{"formula": "LaTiSn3", "sg": "P63/mmc", "xc": "r²SCAN", "⟨q_Bader⟩(La) [e]": 1.47, "⟨q_Bader⟩(Ti) [e]": 1.07, "⟨q_Bader⟩(Sn) [e]": -0.85}
{"formula": "Li6LaAs3", "sg": "R-3m", "case": "(10-14) surface", "xc": "r²SCAN", "surface energy σ [J/m2]": 0.61}
{"formula": "Cd3Mg3S4Te2", "sg": "P3m1", "xc": "PET-OMat-S (machine-learned potential)", "remark": "without LO-TO splitting", "maximum zone-center phonon frequency (no LO-TO splitting) [cm⁻¹]": 368}
{"formula": "monoclinic Sc5HfN6", "sg": "#12", "xc": "r²SCAN", "average volume of scandium atoms by Bader partitioning [Å^3]": 8.7, "average volume of hafnium atoms by Bader partitioning [Å^3]": 10.6, "average volume of nitrogen atoms by Bader partitioning [Å^3]": 13.7}
{"formula": "orthorhombic Sr4V2O4(Se2O5)(SeO3)4", "sg": "#43", "case": "at the r²SCAN equilibrium geometry", "xc": "r²SCANh", "calculated smallest valence-to-conduction band separation at the same k-point [eV]": 3.83, "measured": "band gap = 2.66 eV (powder, UV-vis diffuse reflectance)"}
{"formula": "hexagonal InTiSe2", "sg": "#187", "xc": "r²SCAN", "zz component of the In electric-field-gradient tensor in its principal axis system [×10²¹ V/m²]": 2.35, "electric field gradient asymmetry η at the indium nucleus": 0.00, "In quadrupolar coupling constant CQ (absolute value) [MHz]": 43.9, "position of the highest-frequency peak in the indium NQR spectrum [MHz]": 7.31, "zz component of the Ti electric-field-gradient tensor in its principal axis system [×10²¹ V/m²]": -3.32, "electric field gradient asymmetry η at the titanium nucleus": 0.00}
{"formula": "monoclinic BaMg9Ag3", "sg": "#12", "xc": "r²SCAN", "⟨q_Bader⟩(Ba) [e]": 0.99, "⟨q_Bader⟩(Mg) [e]": 0.82, "⟨q_Bader⟩(Ag) [e]": -2.78}
{"formula": "triclinic BiCu2Br6", "sg": "#2", "xc": "r²SCAN+U+rVV10", "unsigned on-site spin magnetic moment (Cu, w/ SOC) [μ_B]": 0.26}
{"formula": "SrSbNO2", "sg": "Ima2", "xc": "PBEsol", "mean atomic volume [Å3/atom]": 13.2}
{"formula": "tetragonal YSbS", "sg": "#129", "xc": "rev-vdW-DF2", "mean atomic volume [Å3/atom]": 24.1}
{"formula": "Sc4Ni2PtCu", "sg": "R-3m", "xc": "r²SCAN", "lightness in the CIE L*a*b* color space": 68, "CIELAB a*": 2, "CIELAB b*": 7, "C* value in CIELAB color space": 7}
{"formula": "Zn0.625Mg0.375SiP2", "sg": "#122", "case": "disordered solid solution", "xc": "HSE06", "calculated E_gap with SO coupling [eV]": 2.01, "calculated bowing constant of the band gap [eV]": -0.08}